Computed values

With DFT (PBEsol), we obtain for rhombohedral KFrI2 [R-3m, No. 166] (+3% (0001) biaxial strain) a lowest zone-centre optic mode frequency (negative when imaginary) of 45.43 cm-1, a direction-averaged optical dielectric constant of 2.960, a long-wavelength index of refraction (isotropic average) of 1.720 and a birefringence (n_e − n_o) of 0.005.

With DFT (r2SCAN), we obtain for Sn migration by the interstitial mechanism in SiC [F-43m] (3C, charge +2) (remark: The final single points moved r2SCAN's barrier by +0.29 eV, so it depends on the k-points, or on which electronic state a run finds; In r2SCAN another form that isn't compact lies up to 0.3 eV below the one that the barrier counts from; At the lowest form or the saddle a carrier is only weakly bound, and spreads over much of the supercell; At the highest saddle the closed shell isn't the lowest electronic state) a 3D migration energy barrier E_m of 3.94 eV.

With hybrid DFT (HSE06), we obtain for monoclinic URb2As2S6 [C2/m, No. 12] a theoretical band gap of 1.77 eV.

With DFT (r2SCAN), we obtain for GdFe2AsN [Cmcm] a volume of 14.3 Å3/atom.

Calculations on a film of Pnma PtGe(011) on Cmcm Ta3N5(001) with r2SCAN+rVV10 yield a shortest film–substrate distance of 1.90 Å and an interface dipole of 1.42 eV.

With r2SCAN+rVV10, we obtain for triclinic C13H16AgClN2 [P-1, No. 2] a volume of 9.8 Å3/atom.

Calculations on CaWON2 [Pmc21] with r2SCAN shifted to the HSE06 gap yield a theoretical absorption onset energy minus bandgap of 0.20 eV, an energy at which direct absorption first reaches 10 per micrometre of 3.09 eV, an optical absorption coefficient for vertical transitions at a wavelength of 589 nm of 0.00 per μm and an ideal PCE at 0.5 μm absorber thickness (direct transitions only) of 8.9 %.

With hybrid DFT (HSE06), we obtain for interstitial H in triclinic Al3GaO6 [P-1, No. 2] a (+/-) charge transition level above the VBM of 4.32 eV and a (+/-) charge transition level below the CBM of 1.48 eV.

With r2SCAN+rVV10, we obtain for a film of Pnma BiF3(100) on Fm-3m PbS(111) a work of separation (WoS) of 0.78 J/m², a shortest film–substrate distance of 2.47 Å and an interface dipole of 0.86 eV.

With GW (G₀W₀@HSE06), we obtain for rhombohedral GeSb2Se4 [R3m, No. 160] a theoretical direct band gap of 0.49 eV, a renormalisation factor Z at the valence-band maximum of 0.77 and a Z(CBM) of 0.78.

Experimentally, unstrained Fe3Si (DO3 ordered, Fm-3m) has an ordered moment of 1.35 μB (for Fe, polarized neutron diffraction). With DFT-LDA, we obtain for Fe3Si [Fm-3m] (-0.8% uniaxial strain along [001]) a density of states within about 0.2 eV of the Fermi energy of 1.066 states/eV per atom, an average band velocity magnitude at E_F of 1.630 10⁵ m/s, a spin polarization near E_F of 47.84 %, a maximum site-projected spin moment of 2.278 μB, a strain energy E_s of 0.372 meV atom⁻¹ and an axial stress under uniaxial loading (tensile positive) of -1.530 GPa.

Calculations on substitutional In on the Sn site in trigonal Sn4ZrMg3I18 [P3, No. 143] with r2SCAN+rVV10, against HSE06's band edges (remark: relaxed again to a c axis 9% shorter than its try's) yield an acceptor level above the VBM of 1.15 eV and an ionisation energy of the defect's deepest level with respect to the closer band edge of 0.85 eV.

Calculations on interstitial H in orthorhombic AlGaN2 [Pmc21, No. 26] with hybrid DFT (HSE06) yield a (+/-) charge transition level above the VBM of 3.08 eV and a (+/-) charge transition level below the CBM of 1.29 eV.

Calculations on monoclinic Sn2Te5 [C2/m, No. 12] with r2SCAN+rVV10 yield an energy barrier for interlayer sliding of 6.26 meV/Å^2 and an interlayer sliding barrier (at the harder gap if there are two) of 6.26 meV/Å^2.

With DFT (PBEsol), we obtain for tetragonal AgPd2Sc [P4/mmm, No. 123] (remark: without LO-TO splitting) a highest Γ-point phonon frequency of 218 cm-1.

Calculations on orthorhombic SnZnMg14 [Amm2, No. 38] with DFT (r2SCAN) yield a mean atoms-in-molecules (AIM) charge on Zn of -1.81 e and a mean atoms-in-molecules (AIM) charge on Sn of -2.67 e.

Calculations on cubic Zn3MgO4 [P-43m, No. 215] (at 4 gigapascals) with DFT (r2SCAN) yield a lattice parameter a of 4.519 Å, a crystallographic density D_x of 5.117 g/cm^3, an average nearest-neighbor distance of 1.949 Å, a smallest first-neighbour distance of oxygen of 1.942 Å, a longest O–neighbour distance in the first coordination sphere of 1.962 Å and a change in cell volume of -2.562 %.

Calculations on a Zn self-interstitial in monoclinic ZnBa2O3 [C2/c, No. 15] with r2SCAN with HSE06 band edges (remark: further charges may be stable) yield a zero-phonon line for hole capture in charge state 0 of 2.50 eV, a reorganization energy for hole capture by the q = 0 defect of 1.11 eV, a PL band maximum ħω_max for radiative capture of a VBM hole in charge state 0 of 1.39 eV and a PL band width W(300 K) for hole capture by the 0 state of 0.60 eV.

Calculations on VMo2 [C2/m] with DFT (r2SCAN) yield an interband ε_2 at 3 eV of 22 and an interband ε_2 at 5 eV of 16.

With r2SCAN+rVV10, we obtain for orthorhombic Al2Ba5S8 [Cmce, No. 64] a theoretical direct band gap of 3.03 eV.

With PET-OMAD-S (machine-learned potential), we obtain for YAl2GaN4 [Pmm2] a lowest zone-centre optic mode frequency (negative when imaginary) of 134.5 cm-1.

Calculations on rhombohedral Nb8Zr3Hf [R3m, No. 160] with DFT (r2SCAN) yield a volume of 20.1 Å3/atom.

Calculations on a-B20C12H50N18 (2.376 g/cm3) with r2SCAN+rVV10 (remark: a learned potential made the glass; the glass is under strong stress) yield an electronic dielectric constant of 4.54 and a relative permittivity ε_r (static) of 6.54.

With DFT (r2SCAN), we obtain for tetragonal Zr3Mg4 [I4/mmm, No. 139] a total magnetic moment per atom of 0.08 Bohr magnetons per atom.